Simulation summary

[PBEsol0] Ca4BiTe2Br (space group I4/mmm): lowest optical phonon at the zone centre (negative if imaginary) = 51.46 cm⁻¹
[r²SCAN+rVV10] C₃H₆N₆O₅ (space group P2₁/c): nearest neighbours (H–N) = 1.01 Å, nearest neighbours (O–N) = 1.24 Å, nearest neighbours (C–N) = 1.29 Å, nearest neighbours (C–O) = 1.35 Å
[r2SCAN] ThPu₂N₄ (space group Cmcm): resistivity times mean free path along worst axis = 380 ×10⁻¹⁶ Ω m², spin polarisation of current = 100 %
[r²SCAN+rVV10] C₆H₇BrClN (space group Pca2₁): volume = 11.4 Å³/atom; vs experiment: volume 11.58 Å³/atom (200 K, diffraction)
[r2SCAN] ZnZr₈N₄ (space group I4/m): elastic constant (C16) = 26.8 GPa
[r2SCAN] Na₂Ge₃P₃ (space group C2/m): energy of formation = -0.33 eV/atom
[r²SCAN with HSE06 band edges] BiMg₂O₂(PO₄) (space group Pnma), O vacancy, crystallographic site 8d, x/a = 0.0, y/b = 0.5, z/c = 0.83 (remark: further charges may be stable): transition level above valence band (+2/0) = 2.76 eV, transition level below conduction band (+2/0) = 2.32 eV
[r²SCAN+U shifted to the HSE06 gap] NiPdO₃ (space group R-3): onset of direct absorption at 1 per μm = 2.92 eV, theoretical onset above band gap = 0.12 eV, onset of direct absorption at 10 per μm = 2.99 eV, direct absorption at 589 nm = 0.00 per μm, efficiency of an ideal solar cell 0.5 μm thick by direct absorption = 5.3 %
[r²SCAN+rVV10 shifted to the HSE06 gap] Rb₂Hg₃Sn₂S₈ (space group P2₁/c): refractive index at 589 nm (at 9° from c) = 2.33, refractive index at 589 nm (along b) = 2.35, refractive index at 589 nm (nearly perpendicular to the bc plane) = 2.44
[r2SCAN] Zr₃Rh₂PdZnIn₂ (space group Amm2): resistivity times mean free path along worst axis = 36.4 ×10⁻¹⁶ Ω m²
[r²SCAN+U] KW₃Cl₉ (space group P-31m): energy above hull = 140 meV/atom, density = 4.48 g/cm³
[HSE06] CsCl-type rubidium iodide: theoretical smallest direct gap = 4.748 eV; vs experiment: RbI (rocksalt, Fm-3m): band gap 6.1 eV
[HSE06] CaMg₂Bi₂ (space group P-3m1), after r2SCAN+rVV10 structural relaxation: theoretical band gap = 1.09 eV
[PET-MAD-S 1.6 (machine-learned potential)] SrCuSi (space group P6₃/mmc): lowest optical phonon at the zone centre (negative if imaginary) = 83.73 cm⁻¹
[r2SCAN] LaPd₂Sn₂ (space group P2₁/m): electrons per atom (filled shells, Sn 5s) = 1.4, band centre from the Fermi level (filled shells, Sn 5s) = -7.66 eV, electrons per atom (filled shells, Sn 5p) = 2.7, band centre from the Fermi level (filled shells, Sn 5p) = -2.85 eV
[Boltzmann equation in PBEsol] CsPd₂O₃ (space group R-3m), temperature: 300, grain: 20: mean lattice thermal conductivity at 300 K by the Boltzmann equation in PBEsol = 5.60 W/(m K), lattice thermal conductivity in its worst direction at 300 K by the Boltzmann equation in PBEsol = 1.55 W/(m K), ratio of the best direction's lattice thermal conductivity to the worst's at 300 K by the Boltzmann equation in PBEsol = 4.92, mean width of the phonons, as a share of their frequency, at 300 K by the Boltzmann equation in PBEsol = 1.32 %, share of the lattice thermal conductivity that is tunnelling between modes at 300 K by the Boltzmann equation in PBEsol = 6.24 %, mean lattice thermal conductivity in grains of 20 nm at 300 K by the Boltzmann equation in PBEsol = 3.11 W/(m K)